Simulation summary

formula; symmetry; system; method; remark; heat of formation [eV per atom]; observed
Sr2PdP3; #14; -; r²SCAN; -; -1.0; -
Sc2(SeO4)3; #14; -; r²SCAN; -; -1.7; -
Rb2Y2NpO6; #12; -; r2SCAN+U; -; -3.2; -
MoCu3RuNi3; Amm2; -; SevenNet-0 (machine-learned potential); -; 0.1; -
Co2Sc2O3Se2; #71; -; r²SCAN; -; -2.0; -
K3Y2AcSe6; #12; -; r2SCAN+rVV10; -; -2.1; -
Co2AlSi; #225; FM; HSE06; -; -0.5; -
LaScCu2Si2; #164; -; r²SCAN; -; -0.7; -
PbCd4SeTe4; #160; -; rev-vdW-DF2; -; -0.4; -
CaMgGe2O6; C2/c; -; r²SCAN; -; -2.4; -
Mn2MoN; #166; -; HSE06; "not the ground state; doubtful: it includes the strain energy of another functional's geometry"; 0.4; -
magnesium cyanamide; #63; -; r2SCAN+rVV10; -; -0.8; MgCN2 (R-3m): formation enthalpy -61 kcal/mol (298 K)
Sr2IrRhIn4; Amm2; -; vdW-DF2; doubtful: it relaxed to a cell whose proportions differ from the given one's by over 8%; -0.5; -
Y4C2SbP; P-6m2; -; PET-OMat-S (machine-learned potential); -; -0.7; -
Tl4Pm3BiS8; #166; -; r2SCAN+rVV10; -; -1.4; -
Ca2Au4Ga3; #64; -; r²SCAN; -; -0.6; -
Na2FeF5; #15; -; r2SCAN+U; -; -2.9; -
Cu2AlBS4; I-4; -; r2SCAN+rVV10; -; -0.7; -
Sr2CdAsSb; Cmc21; -; PET-OMat-S (machine-learned potential); -; -0.9; -
Ba3MnO4(PO4); #160; -; HSE06; -; -2.6; -
Pu2Br2F3; #12; -; r²SCAN; -; -3.2; -
NiCoO3; R-3; -; r²SCAN; -; -1.2; -
AgAuGa2Te8; #2; -; PET-MAD-S 1.6 (machine-learned potential); -; -0.1; -
NiRu2Cu2Al5; #8; -; PET-OMat-S (machine-learned potential); -; -0.3; -
RuTeS; #14; -; r2SCAN+rVV10; -; -0.5; -
Cu2SbTe2; P63/mmc; -; r2SCAN+rVV10; -; -0.1; -
BaMnFeF7; #15; -; r2SCAN+U; -; -3.2; -
Cu2HgO4; #88; -; r2SCAN+U; -; -0.5; -
Rb2Pa(IO3)6; R-3; -; r²SCAN; -; -1.0; -
zinc-blende aluminium phosphide; -; -; HSEsol; -; -0.7; formation enthalpy -160 kJ/mol, or -0.85 eV/atom (298 K, thermochemical tables)
Cs2HgSiTe4; #121; -; r2SCAN+rVV10; -; -0.7; -
titanium tin carbide MAX phase; #194; -; r2SCAN+D3; -; -0.8; -